r²SCAN run on intermetallic NiIn2Sn (#164) finished: computed energy band gap = 0.00 eV
PET-OMAD, quasi-harmonic to first order (on a structure that the potential relaxed and DFT didn't) run on strontium sulfide (SrS3) (#7) finished: mean linear thermal expansivity at 300 K calculated with a machine-learned force field (MLFF) = 17.9 ×10⁻⁶ K⁻¹, mean linear thermal expansion coefficient from 300 to 1000 K predicted by a machine-learning potential = 18.5 ×10⁻⁶ K⁻¹, thermodynamic Grüneisen parameter at 300 K computed with a machine-learned interatomic potential = 1.12
NEVPT2 run on zinc rhenium oxide (ZnRe2O8) (#164) finished: Ni²⁺ ³A_2 → ³T_2 transition energy = 0.88 eV, Ni²⁺ ³A_2 → ³T_1(F) transition energy = 1.50 eV, Ni²⁺ ³A_2 → ³T_1(P) transition energy = 3.17 eV
r²SCAN run on B2 MgLi finished: electronic DOS in a window of about ±0.2 eV centered on the Fermi energy = 0.389 states/eV per atom, unscreened plasma energy averaged over polarisation directions = 7.282 eV, mean ρ0 × λ over crystal directions = 9.774 10⁻¹⁶ Ω m²
r²SCAN run on zirconium phosphide (ZrP2) (#62) finished: average volume per atom = 16.8 Å^3/atom; vs measured: volume = 16.69 Å³/atom (diffraction)
HSE06 run on barium platinum oxide (BaPtO3) (#221) finished: crystal density = 9.62 g cm⁻³
r²SCAN run on iron gallium hydride (Fe3GaH) (#221) finished: transport spin polarization = 59 %, ħω_p (minimum over directions) = 5.47 eV, largest plasma energy ħω_p along any direction = 5.47 eV, ρλ = 10.1 10⁻¹⁶ Ω m², ρλ figure of merit along the optimum axis = 10.1 10⁻¹⁶ Ω m², worst-axis ρλ product = 10.1 10⁻¹⁶ Ω m²
HSE06 run on In3AsTe3 (#25) finished: computed energy band gap = 0.48 eV
PBE run on Ag2Se (P212121) finished: computed energy band gap = 0.00 eV; vs measured: band gap = 0.07 eV (approximate)
PET-OMAD-S (machine-learned potential) run on cubic perovskite TaKO3, -4.5% strain along the [001] axis, no transverse cell relaxation finished: E_strain = 40.88 meV per atom, σ (uniaxial, tension positive) = -25.09 GPa
LAK run on magnesium oxide (MgO), ε_biax = -2.4% in the (111) plane finished: harmonic mean of the directional hole effective masses = 0.917 m_e, E_strain = 15.83 meV per atom, average in-plane normal stress (+ tensile, − compressive) = -11.44 GPa
r²SCAN run on sodium selenide (Na2Se) (#62) finished: formation energy from the elements = -1.24 eV per atom; vs measured: Na2Se (Fm-3m): formation enthalpy = -343.2 kJ/mol